Computed values

Hf2TaSe4Te2 (space group P3m1), -1% uniaxial strain along [1-100] | HSEsol+SOC | computed bandgap 0.00 eV
HfTi2VO8 (space group C222), +0.8% biaxial strain in the (100) plane | r2SCAN | volume 12.0 Å³ per atom
TaNi₉Al₂ (space group P4/mmm) | r2SCAN | intensity reflection coefficient at 450 nm 58 % | intensity reflection coefficient at 550 nm 62 % | intensity reflection coefficient at 633 nm 67 % | intensity reflection coefficient at 650 nm 68 %
Be2NpI8 (space group C2/m) | r2SCAN+rVV10 | per-atom electron population of the occupied Np(6d) states 2.2 | per-atom electron population of the occupied Np(5f) states 4.0 | neptunium 5f band centre (filled states only, valence band top at zero) -1.21 eV | per-atom electron population of the occupied I(5p) states 5.1 | iodine 5p band centre (filled states only, valence band top at zero) -1.79 eV
D019 Ni₃In | r2SCAN | mass density 9.52 g/cm3 | formation energy with respect to competing phases 51 meV atom⁻¹ | density of states at the Fermi level 0.65 per eV per atom
Sc₂Ni (space group Fd3̄m) | r2SCAN | unscreened Drude plasma energy 1.30 eV | lowest plasmon energy 13.10 eV | solar energy absorption of an opaque layer 45 % | VLT (10 nm film) 20 % | mean imaginary part of the interband dielectric function from 800 to 2500 nm 36
Tl2Hg3Se4 (space group C2/c) | B3LYP (remark: it relaxed far from the starting structure) | computed min. direct gap 2.79 eV; vs observed: optical gap 1.57 eV (at an unstated temperature)
tellurium-I, on the r2SCAN+rVV10 structure | G₀W₀@HSE06 | computed bandgap 0.64 eV; vs observed: band gap 0.32 eV (hexagonal, electrical conductivity)
Sc₂InP (space group C2/m) | r2SCAN+D3(BJ) | mean density of states in a window of roughly ±0.4 eV centred on E_F 0.471 states/eV per atom
NaC₃H₂O₃N₃·H₂O (space group P1̄) | r2SCAN+rVV10 | elastic stiffness C24 3.7 GPa | elastic stiffness C25 -7.9 GPa | elastic stiffness C26 -9.4 GPa | elastic stiffness C34 -0.8 GPa | elastic stiffness C35 -19.1 GPa | elastic stiffness C36 0.1 GPa
Nb₂PtS₅ (space group C2/m) | HSE06 | computed min. direct gap 0.32 eV | computed E_g^SOC 0.17 eV | computed smallest direct gap including spin–orbit coupling (SOC) 0.32 eV
C₁₂H₁₀Li₂O₆ (space group C2/c) | r2SCAN+rVV10 | energy above hull (E_hull) 117 meV atom⁻¹ | cohesion energy 5.20 eV/atom | mass density 1.52 g/cm3